First-principles data

Zn contact on SiGe(110) by r2SCAN with HSE06 band edges -> Φ_Bn 0.702 eV, Φ_Bp 0.333 eV
intermetallic LaMgPd2 (space group Pmmn, orthorhombic) by r²SCAN -> theoretical bandgap energy 0.00 eV
indium aluminum telluride (InAl3Te4) (space group P63mc, hexagonal) by r2SCAN and r2SCAN+rVV10 (remark: signs depend on the cell's orientation) -> electronic contribution to the Pockels coefficient r33 -1.23 pm/V, electronic contribution to the Pockels coefficient r13 0.01 pm/V, electronic contribution to the Pockels coefficient r51 0.02 pm/V
cadmium zinc oxide (CdZn2O3) (space group Cmc21, orthorhombic) by HSE06 -> theoretical smallest valence-to-conduction band separation at the same k-point 1.86 eV, theoretical band gap with SOC 1.85 eV
rhodium bismuth arsenide (Rh3Bi2As) (space group Cmc21, orthorhombic) by r²SCAN -> formation energy from the elements -0.33 eV per atom
chromium americium oxide (CrAmO6) (space group C2, monoclinic) by r2SCAN+rVV10 -> elastic stiffness C46 -2.3 GPa
RhPd4Zn5 (space group P4/mmm), (101) surface, 8.9 Å film by r²SCAN -> surface energy σ 1.83 J/m2
cobalt nickel palladium arsenide (Co2Ni2PdAs) (space group Cmcm, orthorhombic) by r²SCAN -> volume 12.3 Å3/atom
Ba4Zr3S10 (space group I4/mmm), (001) surface, ending in S over Ba, from the bulk band edges by r2SCAN+rVV10 -> VBM depth below vacuum 4.47 eV
Zn2SnGeP4 (space group I-4), (110) surface, ending in ZnSnP2 over P, from the bulk band edges by r²SCAN -> VBM depth below vacuum 5.32 eV
potassium neptunium oxide (KNp3O9) (space group Pm, monoclinic) by r²SCAN -> effective density of states in the valence band at 300 K 2.1e+20 cm^-3, splitting between the top valence band and the next same-spin band 0.69 eV, absolute energy difference between the majority- and minority-spin VBMs 1.28 eV
Ba2CdB2O6 (space group C2/m, monoclinic), uniaxial ε_[010] = +3%, ε_⊥ = 0 by HSE06 -> theoretical min. direct gap 4.952 eV
CaTiO3(001) [Pnma]/CuGaS2(110) [I-42d], fit 2 by r2SCAN+rVV10 with HSE06 band edges -> E_v(CaTiO3) - E_v(CuGaS2) -2.88 eV, E_c(CaTiO3) - E_c(CuGaS2) -1.14 eV
calcium iron copper arsenide (Ca3Fe2Cu2As4) (space group P2/c, monoclinic) by r²SCAN (remark: metallic, and in good metals electrons carry most of the heat) -> bulk modulus divided by modulus of rigidity 1.60, v_l 5.09 km s⁻¹, transverse speed of sound 2.98 km s⁻¹, v_m 3.30 km s⁻¹, Debye temperature (Θ_D) 363 K, theoretical minimum κ_L 0.84 W/m·K
CsTlSc2Br8 (space group R-3) by HSE06 -> theoretical smallest valence-to-conduction band separation at the same k-point 4.79 eV, theoretical band gap with SOC 4.54 eV, theoretical lowest direct bandgap including spin-orbit interaction 4.66 eV
C14H12Cl6Si2 (space group P-1, triclinic), under biaxial strain of +0.5% in the (001) plane by r2SCAN+D3(BJ) -> strain energy -0.013 meV per atom, avg. in-plane stress (+ = tension) 0.083 GPa
intermetallic YNi4Al8(110) surface (space group I4/mmm, tetragonal), outermost layer half a layer of Al, subsurface 2 Al and 2 Ni by r²SCAN -> work function φ 4.33 eV
magnesium mercury telluride (MgHg3Te4) (space group P-43m, cubic) by r2SCAN+rVV10 -> elastic stiffness C11 51.7 GPa, elastic stiffness C12 36.8 GPa, elastic stiffness C44 19.2 GPa
thallium silver selenide (TlAgSe) (space group P4/nmm, tetragonal) by PBEsol -> c11 52.66 GPa, c12 22.38 GPa, c13 32.75 GPa, c33 42.95 GPa, c44 -1.32 GPa
uranium silicide (U3Si) (space group I4/mmm, tetragonal) by r2SCAN-L -> formation energy from the elements -0.25 eV per atom [expt.: U3Si (I4/mcm): formation enthalpy = -0.27 eV/atom (fluorine bomb calorimetry)]
Fm-3m TiN(100) on R-3m Bi2Se3(0001) by r2SCAN+rVV10 -> shortest interatomic distance across the interface 2.88 Å, dipole potential step across the interface -1.68 eV
intermetallic ZnGa8Al6 (space group P-3, trigonal) by r²SCAN -> product of resistivity and electron mean free path along the least favourable axis 14.1 ×10⁻¹⁶ Ω m²
K2PO2N (space group Cmcm, orthorhombic) by r²SCAN -> formation energy from the elements -1.81 eV per atom
intermetallic Y11Mg9Co4 (space group Cmmm, orthorhombic) by r²SCAN -> volume 24.8 Å3/atom